DFT results

orthorhombic lanthanum gallate by B3LYP (remark: of the electrons alone, at long wavelengths) -> refractive index 2.09, birefringence 0.0257
C14H8Mn2N2O10 (P2_1/c) by r²SCAN+rVV10 -> calculated band gap 1.1 eV
Cu1 Ni1 Si2 Ta1 (I-4m2) by SevenNet-0 (machine-learned potential) (remark: without LO-TO splitting) -> highest zone-center phonon frequency 538 cm⁻¹
Se4 V5 (C2/m) by r²SCAN -> plasma frequency along b 0.20 eV, plasma frequency along c 0.27 eV
Ge3 Hf1 Ir4 La2 (P-4m2) by r²SCAN -> interband ε2 (3 eV) 15, interband ε2 (5 eV) 11
Ag1 O2 Sr1 (C2/m) by GGA-PBEsol (remark: without LO-TO splitting) -> highest zone-center phonon frequency 525 cm⁻¹
As6 Ba3 N8 O6 (P-3) by SevenNet-0 (machine-learned potential) -> shear modulus (Hill average) 26.76 GPa, Young's modulus (Hill average) 69.36 GPa, elastic constant C11 111.2 GPa, elastic constant C12 47.20 GPa, elastic constant C13 29.19 GPa, elastic constant C33 85.30 GPa
In1 S4 Zr2 (P2/m) by r²SCAN+rVV10 -> volume 25 Å³ per atom
ZnPtTeO6 (P42nm), temperature: 300 by Boltzmann equation in PET-MAD, on a structure that the potential relaxed and DFT didn't -> mean lattice thermal conductivity at 300 K by the Boltzmann equation in a learned potential 11.66 W/(m K), lattice thermal conductivity in its best direction at 300 K by the Boltzmann equation in a learned potential 13.26 W/(m K), lattice thermal conductivity in its worst direction at 300 K by the Boltzmann equation in a learned potential 10.86 W/(m K), ratio of the best direction's lattice thermal conductivity to the worst's at 300 K by the Boltzmann equation in a learned potential 1.22, mean lattice thermal conductivity with one isotope of each element at 300 K by the Boltzmann equation in a learned potential 11.81 W/(m K), mean width of the phonons, as a share of their frequency, at 300 K by the Boltzmann equation in a learned potential 1.16 %
BiNbO4 (Cmc21) by GGA-PBEsol -> volume 14 Å³ per atom [measured: BiNbO4 (P-1): volume 13.55 Å³/atom (diffraction)]
Ca5 Se1 Te4 (Immm) by r²SCAN+rVV10 shifted to the HSE06 gap -> refractive index at long wavelengths 2.40, electronic permittivity 5.78, refractive index at 589 nm 2.57, birefringence at long wavelengths 0.003, birefringence at 589 nm 0.004, onset of direct absorption at 1 per μm 3.35 eV
F6 Nb1 Rb2 (P-3m1) by HSE -> calculated band gap 2.4 eV
YMoB4 (Pbam), at 300 K by r²SCAN -> lattice thermal conductivity 44 W/(m K), isotopically pure lattice thermal conductivity 47 W/(m K), lattice thermal conductivity in 100 nm grains 14 W/(m K), lattice thermal diffusivity 17 mm²/s, isochoric heat capacity 2.55 MJ/(m³ K), heat capacity weighted anharmonic linewidth percent of frequency 0.39
As2 K6 Pt1 (R-3m) by r²SCAN+rVV10 -> states at the Fermi level 0.037 per eV per atom
Ca2 O10 Si2 Ti1 Zr1 (P-1) by r²SCAN shifted to the HSE06 gap -> refractive index at long wavelengths 1.86, electronic permittivity 3.46, refractive index at 589 nm 1.89, birefringence at long wavelengths 0.125, birefringence at 589 nm 0.140, Abbe number 36
BaSrTi2O6(110) (I4mm) [perovskite (100)]/K2PtS2(011) (Immm) by r²SCAN+rVV10 with HSE06 band edges -> valence offset (film less substrate) -2.43 eV, conduction offset (film less substrate) -1.53 eV